Within r2SCAN+D3(BJ), trigonal BaRaPd2O6 (P3m1) is found to have a calculated band gap of 1.9 eV.
monoclinic Sr2MgNbO6 (C2/m) ((001) plane strained biaxially by +3%) was studied in PBEsol, where its density of states N(E) averaged over approximately E_F ± 0.2 eV equals 0.737 states/eV per atom, its strain energy per atom equals 15.46 meV/atom and its mean in-plane stress σ_∥ (positive = tensile) equals 6.545 GPa.
pyrite-type nickel disulfide was studied in r2SCANh, where its volume equals 16 Å3/atom. Experimentally, it has a volume of 15.33 Å³/atom (diffraction).
hexagonal Y5Si3 (P6_3/mcm) (T = 600 K) was studied in r2SCAN, where its frequency at 50% cumulative lattice thermal conductivity equals 48 1/cm and its frequency at 90% cumulative lattice thermal conductivity equals 123 1/cm.
triclinic BaMo(BO3)2 (P-1) was studied in r2SCAN+U, where its O 2p orbital occupancy per atom equals 5.0 and its occupied O 2p band center relative to the valence band maximum equals -3.96 eV.
orthorhombic MgZnS2 (Pmn2_1) was studied in r2SCAN, where its electron effective mass m* equals 0.26 m_0.
orthorhombic TiSn3O8 (Immm) (T = 300 K) was studied in r2SCAN, where its third- to second-order force ratio F_3/F_2 in percent at classical thermal displacements equals 14, its four-phonon share of heat-carrying phonon scattering in per cent equals 4 and its wave-like tunneling share of κ_L in percent equals 2.
Within r2SCAN+rVV10, the ZnO(10-10) [P6_3mc]/SiC(110) [F-43m] interface, coincidence cell 3 is found to have an ideal work of separation of 3.06 J m⁻², a closest atomic contact across the interface of 1.69 Å and an interfacial dipole of -1.17 eV.
BiTiO3 (R-3c) was studied in PET-OMat-S (machine-learned potential), where its volume equals 12 Å3/atom.
Within r2SCAN with HSE06 band edges, an O monovacancy (V(O)) in monoclinic CaGa2O4 (calcium gallate) (P2_1/c) (crystallographic site 4e at (0.03, 0.53, 0.82), synthesis conditions most favoring the defect) (remark: further charges may be stable) is found to have a defect formation energy at the valence band maximum (q = +2) of -4.67 eV, a defect formation energy at the valence band maximum (q = +1) of -1.52 eV and a defect formation energy at the valence band maximum (q = 0) of 0.75 eV.
Within r2SCAN+rVV10, orthorhombic SrGdAgTe3 (Cmcm) is found to have a convex hull distance ΔE_hull of 0.0 meV/atom, an atomisation energy per atom of 4.23 eV/atom, a theoretical density of 6.59 g/cm³ and a formation energy per atom including spin-orbit coupling of -1.402 eV/atom.
Within r2SCAN, non-crystalline W0.64Ta0.36 (remark: a learned potential made the glass; some cells are partly ordered; this method failed its lab check) is found to have a thermal conductivity κ at 600 K of 11.1 W/mK.
Within r2SCAN+rVV10, Sc(0001) bonded to Ti5Si3(10−10) is found to have an ideal work of separation of 3.25 J m⁻², a work of adhesion W_ad (at most 2γ_metal) of 3.00 J m⁻², a wetting angle of 0 degrees and a vertical distance across the interface of 2.04 Å.
RbFeO6I (P312) (at 5 GPa) was studied in r2SCAN (remark: doubtful: two programs disagree under PBEsol), where its reflectivity R(λ = 589 nm) equals 16.19 %, its optical constant k at λ = 589 nm equals 0.001, its n(193 nm) equals 1.447 and its optical constant k at λ = 193 nm equals 0.832.
cubic Ba6ZrS8 (Fm-3m) was studied in r2SCAN+rVV10, where its B/G equals 1.75, its longitudinal wave velocity equals 4.47 km s⁻¹, its shear sound velocity equals 2.55 km s⁻¹, its mean sound velocity v_m equals 2.83 km s⁻¹, its Debye temperature θ_D equals 264 K and its lower limit of lattice thermal conductivity equals 0.52 W/mK.
The (01-12) surface of YMo6Se8 (R-3) (ending in Se over half a plane of Se and Mo) was studied in r2SCAN, where its surface energy equals 0.6 J m⁻².
trigonal CsTlGa2I8 (P-3) was studied in r2SCAN+rVV10, where its mean atoms-in-molecules (AIM) basin volume for Cs equals 44.7 Å^3, its mean atoms-in-molecules (AIM) basin volume for Tl equals 33.7 Å^3, its mean atoms-in-molecules (AIM) basin volume for Ga equals 15.3 Å^3 and its mean atoms-in-molecules (AIM) basin volume for I equals 51.9 Å^3.
Ta3SBr6Cl (P3m1) was studied in HSE06, where its calculated smallest direct gap equals 1.59 eV, its calculated energy gap including spin-orbit interaction equals 1.60 eV and its calculated spin-orbit-corrected direct band-gap energy equals 1.60 eV.
tetragonal LaCoRuP2 (I-4m2) was studied in r2SCAN, where its lightness (L*) equals 75, its CIELAB a* equals -2, its color parameter b* equals 3 and its CIE 1976 a,b chroma equals 4.
Pnnm PtGe2(101) on P63/mmc InGaO3(10-10), fit 2 was studied in r2SCAN+rVV10 with HSE06 band edges (remark: this method failed a lab check: a barrier's change between two metals on one substrate), where its Schottky barrier to the conduction band equals 0.207 eV and its Schottky barrier to the valence band equals 3.09 eV.
Within PBEsol, orthorhombic Ba4SeTe3 (Pmmm) is found to have a volume of 40 Å3/atom.
Within r2SCAN, La2NCl3 (Ibam) is found to have an electric field gradient (EFG) V_zz at lanthanum nuclei of -10.9 ×10²¹ V/m², a La-site field-gradient asymmetry parameter of 0.61, a magnitude of e²qQ/h at the La site of 54.2 MHz, a highest La NQR frequency of 11.2 MHz, an electric field gradient (EFG) V_zz at nitrogen nuclei of -0.68 ×10²¹ V/m² and a N-site field-gradient asymmetry parameter of 0.07.
trigonal HfZrCSb (P-3m1) was studied in r2SCAN, where its cell parameter a equals 3.440 Å, its unit-cell edge length c equals 13.80 Å, its theoretical density equals 9.470 g/cm³, its average nearest-neighbor distance equals 2.488 Å and its minimum distance between any two atoms equals 2.316 Å.
Within r2SCAN+rVV10, the (110) surface of Pb3SSeTe (C2/m) (12.4 Å film) is found to have a surface energy of 0.4 J m⁻².